Mg2SnS2Te (I4/mmm) by DFT-HSE06 (remark: doubtful: the gap is so narrow that the bands may be crossed or inverted) → calculated direct gap Eg,dir 0.268 eV
Na3AsS3 (trisodium trithioarsenite) (P2_13), arsenic self-interstitial by r²SCAN with HSE06 band edges → (+/0) donor level above the valence band 1.60 eV, (+/0) donor level below the conduction band 1.83 eV, (0/-) acceptor level above the valence band 2.36 eV, (0/-) acceptor level below the conduction band 1.07 eV
LaSn2Sb (P4/mmm) by MS-B86bl (remark: doubtful) → ⟨vF⟩ 6.928 10⁵ m/s
Pt (platinum) by RPBE → bulk elastic modulus 230 GPa; vs experimental value: bulk modulus 288.4 GPa (extrapolated to 0 K)
SnBeAsP (I2_12_12_1), phosphorus vacancy by r²SCAN with HSE06 band edges → 0–0 transition energy for hole capture starting from charge state -1 0.85 eV, dFC (hole capture, initial charge state -1) 0.20 eV, average phonon energy for hole capture in charge state -1 23 meV, lower bound on the Huang–Rhys factor S for hole capture in charge state -1 8.8, classical hole capture barrier (q = -1) 0.52 eV, peak photon energy emitted if hole capture by the -1 charge state is radiative 0.65 eV
Au-Ag-Zn compound AuAg2Zn (P4/mmm) by DFT-PBEsol → enthalpy of formation -0.10 eV/atom
ordered In0.5Ga0.5S0.5Te0.5 (P-3m1), biaxial ε∥ = -1%, (0001) plane by r²SCAN+D3(BJ) → E(ε) − E(0) 1.551 meV/atom, direction-averaged in-plane stress σip (positive for tension) -0.902 GPa
NbSeBr3 (P2/c), electrons in the conduction band by r²SCAN with spin–orbit coupling (remark: The undoped crystal's own electrons and holes change the coefficient by 10 μV/K or more up to 10¹⁹ per cm³ at 900 K, and the second set's often at heavier doping and lower temperature too. Those values hang on the gap, and on giving electrons and holes the same relaxation time. r2SCAN usually makes a gap too narrow. HSE06 gives these bands a gap of 1.68 eV) → maximum PF/τ at room temperature 7.4 ×10¹⁰ W/(m K² s), maximum PF/τ at 600 K 11 ×10¹⁰ W/(m K² s), maximum PF/τ at 900 K 12 ×10¹⁰ W/(m K² s)
Zr3Pd4Bi4 (I-42m) by HSE06 with spin–orbit coupling → S (undoped, τ ∝ 1/DOS, 300 K) -864 μV/K, S (undoped, τ ∝ 1/DOS, 600 K) -439 μV/K, S (undoped, τ ∝ 1/DOS, 900 K) -290 μV/K
YMnGe (yttrium manganese germanide) (Pnma) by DFT-r2SCAN → number of 4d electrons per yttrium atom in filled states 2.2, EF-referenced center of mass of the occupied Y 4d partial DOS -2.20 eV, number of 3d electrons per manganese atom in filled states 5.5, EF-referenced center of mass of the occupied Mn 3d partial DOS -3.29 eV, number of 4s electrons per germanium atom in filled states 1.4, EF-referenced center of mass of the occupied Ge 4s partial DOS -9.04 eV
NiPtF6 (R-3) by DFT-HSE06 → calculated minimum direct band gap 4.31 eV, calculated Eg^SOC 4.23 eV
Sr-Pt-Au-Ga compound Sr2Pt3AuGa4 (P-4m2) by DFT-r2SCAN → electronic density of states N(EF) with SO coupling 0.48 per eV per atom
AuAgCl6 (gold silver chloride) (P312) by PBE0 → calculated direct gap Eg,dir 1.586 eV
rucklidgeite (Bi2PbTe4), electrons in the conduction band by r²SCAN with spin–orbit coupling (remark: The undoped crystal's own electrons and holes change the coefficient by 10 μV/K or more up to 10¹⁸ per cm³ at 300 K, up to 10¹⁹ at 600 K and up to 10²⁰ at 900 K, and the second set's often at heavier doping and lower temperature too. Those values, of which some even have their sign reversed, hang on the gap, and on giving electrons and holes the same relaxation time. r2SCAN usually makes a gap too narrow. HSE06 gives these bands a gap of 0.11 eV) → Seebeck coefficient at 900 K and a carrier concentration of 1e+18 cm⁻³ 41 μV/K, Seebeck coefficient at 900 K and a carrier concentration of 1e+20 cm⁻³ -112 μV/K
ordered Ba2Mg0.5Zn0.5 (P4/mmm) by DFT-r2SCAN → DOS at the Fermi level 0.95 per eV per atom
hexagonal BeO(11-20) contacted by hexagonal Cr2AlC(0001) by r²SCAN+rVV10 with HSE06 band edges (remark: this method failed a lab check: a barrier's change between two metals on one substrate) → barrier height ΦBn 4.33 eV, barrier height ΦBp 5.26 eV
Pd-Au-Sn compound PdAu6Sn (Amm2) by DFT-r2SCAN → ρ × λ (worst axis) 15.4 ×10⁻¹⁶ Ω m²
C12H11ClN4O (P-1) by r²SCAN+rVV10 shifted to the HSE06 gap → static refractive index n(0) 1.84, high-frequency dielectric constant 3.40, index of refraction at 589 nm 1.91, static electronic birefringence 0.400, birefringence (λ = 589 nm) 0.484, Abbe's number 15
L12 Pd3Fe (Pm-3m), biaxial ε∥ = +1.5%, (110) plane by MEAM (force field) (remark: without LO-TO splitting) → highest-frequency Γ mode without LO–TO splitting 195 1/cm
BaBi2O4 (Cmcm) by DFT-PBEsol → bulk elastic modulus 108 GPa
chalcopyrite SnMgP2 by DFT-HSE06 → enthalpy of formation -0.39 eV/atom
orthorhombic SrCO3(100) with a monoclinic As2Te3(100) overlayer by r²SCAN+rVV10 → work of separation (WoS) 0.24 J/m2, minimum atom–atom distance between film and substrate 3.28 Å, dipole potential step across the interface -0.03 eV
NaPbYO3 (sodium lead yttrium oxide) (P2_1/m) by r²SCAN+rVV10 → Bader partial charge averaged over Na sites 0.87 e, Bader partial charge averaged over Pb sites 1.20 e, Bader partial charge averaged over Y sites 2.17 e, Bader partial charge averaged over O sites -1.41 e
Sn6CrGe6Te13(12-32) surface (R3) by DFT-r2SCAN → γ_surf 0.25 J/m2